First-principles data

We ran non-SCC DFTB (tight binding) on w-BN [P63mc] (-3.6% biaxial strain in the (10-10) plane) and found that its V/N is 6.0 Å³/atom. Measurements on unstrained BN (F-43m) find a volume of 5.91 Å³/atom (diffraction).

When CsGaO2 [P-62c, no. 190] is calculated with r2SCAN, the V/N is 22.2 Å³/atom.

When ordered Sc0.5Al0.5N [R-3m, no. 166] is calculated with PBEsol, the V/N is 9.7 Å³/atom.

We ran r2SCAN on Ti2AgAu [Pmm2] (no spin) and found that its V/N is 16.7 Å³/atom.

We ran r²SCAN+rVV10 on KPd3Bi4 [P-3m1, no. 164] and found that its V/N is 26.6 Å³/atom.

We ran PET-OMAD-S (machine-learned potential) on L21 ScCu2In and found that its V/N is 15.7 Å³/atom. In experiments on it, the volume is 16.09 Å³/atom (diffraction).

When K3MnO3I [P63/m, no. 176] is calculated with r²SCAN+rVV10, the V/N is 23.0 Å³/atom.

We ran PBEsol on B2 LaTl and found that its V/N is 30.1 Å³/atom. In experiments on LaTl (Pm-3m), the volume is 30.49 Å³/atom (diffraction).

When RbBi2F7 [C2, no. 5] is calculated with HSE06, the V/N is 18.8 Å³/atom.

We ran r2SCAN on ZrNbRh6 [P63/mmc, no. 194] and found that its V/N is 14.8 Å³/atom.

When LaSiH [Cmcm] is calculated with r2SCAN, the V/N is 18.2 Å³/atom.

We ran r2SCAN on Cs2UO2I4 [C2/m] and found that its V/N is 44.2 Å³/atom.

We ran PBE on Ir2Sb [Fm-3m, no. 225] and found that its V/N is 18.6 Å³/atom.

When BaUMoO7 [Cmcm, no. 63] is calculated with r²SCAN+rVV10, the V/N is 13.8 Å³/atom.

When Zn2SSe [P3m1] (+1.6% biaxial strain in the (0001) plane) is calculated with PBE, the V/N is 22.3 Å³/atom.

When rocksalt niobium carbide ((001) in-plane biaxial strain of -1.6%) is calculated with r2SCAN, the V/N is 11.0 Å³/atom. Experimentally, unstrained NbC (Fm-3m) has a volume of 11.16 Å³/atom (diffraction).

When cubic gallium phosphide ((001) in-plane biaxial strain of +2.4%) is calculated with SCAN, the V/N is 20.8 Å³/atom. In experiments on unstrained GaP (F-43m), the volume is 20.24 Å³/atom (diffraction).

When B2 TiRu [Pm-3m, no. 221] is calculated with LDA, the V/N is 13.8 Å³/atom. Measurements on it find a volume of 14.42 Å³/atom (diffraction).

When zincblende mercury selenide is calculated with PBE, the V/N is 30.7 Å³/atom. Experiment gives it a volume of 27.98 Å³/atom (diffraction).

We ran r2SCAN on NaLu2NbO6 [Pnnm, no. 58] and found that its V/N is 13.4 Å³/atom.

We ran MACE-MPA-0 (machine-learned potential) on Fe6CoPt [P4/mmm, no. 123] (uniaxially strained by -2% along [110]) and found that its V/N is 12.4 Å³/atom.

When 2H-LiNbS2 (at a pressure of 6 GPa) is calculated with PBEsol, the V/N is 14.4 Å³/atom. When LiNbS2 (P63/mmc) at ambient pressure is measured, the volume is 15.49 Å³/atom (diffraction).

When CsZrBrCl6 [P-1] is calculated with r²SCAN+rVV10, the V/N is 31.5 Å³/atom.

When K2VF6 [C2/m] is calculated with r²SCAN+U, the V/N is 14.2 Å³/atom.